Calculated properties

r2SCAN+rVV10 gives Rb<sub>3</sub>CeSb<sub>2</sub>Te<sub>6</sub> (space group C2/m) an energy above hull (E<sub>hull</sub>) of 8 meV atom⁻¹, an E<sub>coh</sub> of 3.24 eV per atom, a density ρ of 5.13 g/cm³ and a heat of formation with spin-orbit effects included of -0.938 eV per atom.

r2SCAN+U predicts that Li2CoCr2O6 (space group C2/m) has a mean Bader charge on lithium atoms of 0.91 e, a mean Bader charge on cobalt atoms of 1.46 e, a mean Bader charge on chromium atoms of 1.94 e and a mean Bader charge on oxygen atoms of -1.19 e.

r2SCAN meta-GGA predicts that AmTaF7 (space group P21/m) has an E(VB) − E(VB−1) in the spin channel of the valence-band maximum of 0.00 eV.

HSE06 hybrid DFT predicts that YSc<sub>2</sub>Cu<sub>3</sub>O<sub>6</sub> (space group C2/m) has a computed bandgap energy of 3.7 eV.

r2SCAN meta-GGA gives SrLaAgSi<sub>3</sub> (space group Fmmm) a R(450 nm) of 43 %, a R(550 nm) of 45 %, a R(633 nm) of 41 % and a R(650 nm) of 40 %.

r2SCAN meta-GGA predicts that the (100) face of SnPN<sub>3</sub> (space group P2<sub>1</sub>) has a surface ionization potential of 6.7 eV.

HSE06 hybrid DFT predicts that LiZnGaSi<sub>3</sub>AsSe (space group R-3m) has a computed smallest direct gap of 0.99 eV.

r2SCAN shifted to the HSE06 gap gives SrC<sub>2</sub>O<sub>4</sub>·H<sub>2</sub>O (space group P-1) a threshold energy for direct absorption of 1 per micrometer of 5.47 eV, a computed energy difference ΔE (absorption onset minus band gap) of 0.13 eV, a threshold energy for direct absorption of 10 per micrometer of 6.59 eV, an α<sub>direct</sub> at λ = 589 nm of 0.00 per μm and an ideal solar conversion efficiency of a 0.5 micron thick PV cell without phonon-assisted absorption of 0.0 %.

MS-B86bl predicts that C12H8Br2AgN4 (space group P-1) (remark: doubtful: it includes the strain energy of another functional's geometry) has an E<sub>form</sub> of 0.1 eV per atom.

r2SCAN+U+rVV10 predicts that Ag<sub>3</sub>MoCl<sub>7</sub> (space group Cm) has a computed bandgap energy of 0.2 eV.

r2SCAN meta-GGA gives ZrVSi (space group P4/nmm) (remark: the magnetic order is undecided) a maximum local magnetic moment of 0.33 Bohr magnetons, a μ<sub>0M</sub> of 0.00 T, an absolute value of the spin polarization at E<sub>F</sub> of 0.00 % and a lowest energy among non-FM spin configurations, referenced to FM of 0.0 meV per magnetic atom.

r2SCAN+rVV10 predicts that the (10-17) face of Bi<sub>2</sub>SnTe<sub>4</sub> (space group R-3m) (Te termination above Bi<sub>2</sub>SnTe<sub>2</sub>) has an isotropic surface stress f (tensile positive) of -0.1 N/m.

r2SCAN+rVV10 gives I4/mmm Pt2Si(101) on I4/mmm Ba4As2O(001) (remark: this method failed a lab check: work of separation) an ideal work of separation (W<sub>sep</sub>) of 1.32 J/m².

r2SCAN meta-GGA gives YPtSb (space group F-43m) an atomic volume of 24 Å3/atom. Experiment gives YPtSb (F-43m) a volume of 23.05 Å³/atom (diffraction).

DFT (PBEsol) predicts that SrNiH6 (space group R-3m) has an atomic volume of 9 Å3/atom.

r2SCAN meta-GGA gives Ti<sub>2</sub>Fe (space group Cmcm) an intraband plasma frequency of 3.25 eV, a Fermi-surface rms average of v<sub>F</sub> of 2.82 ×10⁵ m/s, a ρ<sub>0λ</sub> product of 14.6 ×10⁻¹⁶ Ω m², a lowest plasma frequency ω<sub>p</sub> of 1.63 eV, a largest principal value of ω<sub>p</sub> of 4.42 eV and a ρ<sub>0λ</sub> along the best axis of 8.42 ×10⁻¹⁶ Ω m².

a dielectric-dependent hybrid + SOC gives the Ba<sub>x</sub>Sr<sub>1−x</sub>ZrO<sub>3</sub> (x = 0.5)/SrZrO<sub>3</sub> interface (substrate: Ba<sub>0.5</sub>Sr<sub>0.5</sub>HfO<sub>3</sub>(001)) (remark: this method failed a lab check: barrier for electrons) a conduction band offset E<sub>c</sub>(SrZrO<sub>3</sub>) − E<sub>c</sub>(Ba<sub>0.5</sub>Sr<sub>0.5</sub>ZrO<sub>3</sub>) of 0.337 eV.

r2SCAN meta-GGA gives IrZn<sub>2</sub> (space group Cmcm) a density of states at the Fermi level with spin-orbit coupling of 0.22 per eV per atom and a cohesive energy E<sub>c</sub> including the spin-orbit interaction of 3.38 eV per atom.

SevenNet-l3i5 (machine-learned potential) gives Sr<sub>2</sub>CdO<sub>3</sub> (space group I4/mmm) a c<sub>44</sub> of 49.39 GPa, a ν<sub>H</sub> of 0.254, a longitudinal sound velocity v<sub>l</sub> (polycrystalline) of 5.180 km s⁻¹, a v<sub>t</sub> (polycrystal) of 2.977 km s⁻¹ and a Debye characteristic temperature from elastic data of 387.4 K.

HSE06 hybrid DFT gives MgCd3S3Se (space group Pmmm) a d<sub>max</sub> from S to its first coordination shell of 2.770 Å.

r2SCAN+rVV10 predicts that RbScP<sub>4</sub>O<sub>12</sub> (space group C2/c) has a magnetic moment of 0.0 μB per atom.

r2SCAN meta-GGA gives FeB-type HfSi (T = 300 K) a median phonon mean free path for heat conduction of 160 nm, a κ-weighted median phonon speed of 2.5 km s⁻¹ and a median relaxation time of heat-carrying phonons of 69 ps.

HSE06 hybrid DFT predicts that LaCuON (space group P4/nmm) has a size of the largest magnetic moment inside any copper atomic sphere of 0.47 Bohr magnetons and a size of the largest magnetic moment inside any nitrogen atomic sphere of 0.45 Bohr magnetons.

r2SCAN meta-GGA predicts that Ba4IrIn (space group C2/c) has a density of states at the Fermi level with spin-orbit coupling of 0.49 per eV per atom.

r2SCAN meta-GGA gives LiBi(CO<sub>3</sub>)<sub>2</sub> (space group R-3) a magnitude of e²qQ/h at the Bi site of 51.2 MHz, a highest ν<sub>NQR</sub>(Bi) of 8.53 MHz, a V<sub>zz</sub> at the C nucleus of 3.91 ×10²¹ V/m², a carbon electric field gradient (EFG) asymmetry parameter of 0.00, a V<sub>zz</sub> at the O nucleus of 11.5 ×10²¹ V/m² and an oxygen electric field gradient (EFG) asymmetry parameter of 0.90.

PET-OMat-S (machine-learned potential) predicts that Ti4Ga2Sn5Ge (space group Cm) has an atomic volume of 20 Å3/atom.

r2SCAN meta-GGA gives Sr2ScAu3Sn4 (space group P-4m2) a DOS at E<sub>F</sub> of 0.34 per eV per atom.

HSE06 hybrid DFT predicts that Pb<sub>4</sub>MgSeS<sub>4</sub> (space group I4/m) has a computed bandgap energy of 1.6 eV.

r2SCAN+D3(BJ) predicts that a 2D slab of Bi<sub>3</sub>Te<sub>4</sub> (space group R-3m) (2 monolayers) has a cleavage energy of 0.3 J/m².

r2SCAN meta-GGA gives PdSO4 (space group C2/c) a S–O nearest-neighbor distance of 1.48 Å and a Pd–O nearest-neighbor distance of 2.02 Å.

DFT-LDA gives Pd<sub>3</sub>In (space group Pm-3m) (remark: without LO-TO splitting) a highest optical phonon frequency at Γ of 213 1/cm.

HSE06 hybrid DFT predicts that the B<sub>N</sub>–V<sub>N</sub> pair in h-BN (space group P6<sub>3</sub>/mmc) (remark: B_N–v_N(-2) has rearranged away from the named sites; shallow levels aren't counted) has a lowest stable net charge of -2 e.